Computed values

ordered GaSb0.125As0.875 in F-43m, cubic was studied in r2SCAN, where its volume per atom equals 23.5 Å^3/atom.

Ti3VCrN5 in R3m (+2% biaxial strain in the (0001) plane) was studied in PET-OMat-S (machine-learned potential), where its volume per atom equals 9.5 Å^3/atom.

MoCr3Al2C2 in P3m1 was studied in PET-OMat-S (machine-learned potential), where its volume per atom equals 11.7 Å^3/atom.

Within r2SCAN, YSc2Al in Immm is found to have a volume per atom of 24.3 Å^3/atom.

Within PBEsol, RhPSe in P213, cubic (at 10 GPa) is found to have a volume per atom of 15.3 Å^3/atom.

rhombohedral FeLaO3 (-1% uniaxial strain along [0001]) was studied in r2SCAN, where its volume per atom equals 12.1 Å^3/atom. Experimentally, unstrained FeLaO3 (Pnma) has a volume of 12.11 Å³/atom (diffraction).

K4BiPu3O12 in P-1 was studied in r2SCAN+U, where its volume per atom equals 15.7 Å^3/atom.

Within r2SCAN, Be15Pd2Li in P3m1, trigonal is found to have a volume per atom of 8.9 Å^3/atom.

MoWSb3 in Cm (at 2 GPa) was studied in r2SCAN, where its volume per atom equals 21.0 Å^3/atom.

C10H16ClN in P21 was studied in r2SCAN+rVV10, where its volume per atom equals 9.6 Å^3/atom.

Within r2SCAN+rVV10, Ga2PbBr2Cl2 in C2/m, monoclinic is found to have a volume per atom of 30.4 Å^3/atom.

Within r2SCAN, KLiU2S4 in Cmcm is found to have a volume per atom of 24.7 Å^3/atom.

Within r2SCAN+rVV10, LuK3P2 in Ibam, orthorhombic is found to have a volume per atom of 32.7 Å^3/atom.

O1-NiO2 in P-3m1, trigonal (+0.8% uniaxial strain along [1-100]) was studied in HSE06+D3, where its volume per atom equals 10.1 Å^3/atom.

cubic MoSrO3 in Pm-3m, cubic was studied in r2SCAN, where its volume per atom equals 12.7 Å^3/atom.

Within r2SCAN+D3(BJ), SnZrHfS2Se4 in Cm, monoclinic is found to have a volume per atom of 24.6 Å^3/atom.

Within LAK, TaIr in P4/mmm (+1.5% uniaxial strain along [100]) is found to have a volume per atom of 16.4 Å^3/atom. Experimentally, unstrained TaIr (Pmma) has a volume of 15.47 Å³/atom (diffraction).

Ti2MoC in Cmcm, orthorhombic was studied in r2SCAN, where its volume per atom equals 13.2 Å^3/atom.

C9H18N4O5 in P21, monoclinic was studied in r2SCAN+rVV10, where its volume per atom equals 8.2 Å^3/atom.

Sb2B4O12C2 in P-1, triclinic was studied in r2SCAN+rVV10, where its volume per atom equals 11.8 Å^3/atom.

Within r2SCAN, body-centered cubic As is found to have a volume per atom of 18.8 Å^3/atom. In the lab, As (R-3m) shows a volume of 21.33 Å³/atom (78 K, diffraction).

Within vdW-DF-cx, GaSe in Pnnm, orthorhombic is found to have a volume per atom of 22.4 Å^3/atom. Experimentally, GaSe (P63/mmc) has a volume of 24.24 Å³/atom (diffraction).

Within SOGGA, Ge3Sn2SeTe4 in Imm2, orthorhombic (+3% biaxial strain in the (001) plane) is found to have a volume per atom of 27.8 Å^3/atom.

A randomly mixed alloy of Ta0.75Cr0.25 in Im-3m, cubic was studied in r2SCAN, where its volume per atom equals 16.8 Å^3/atom.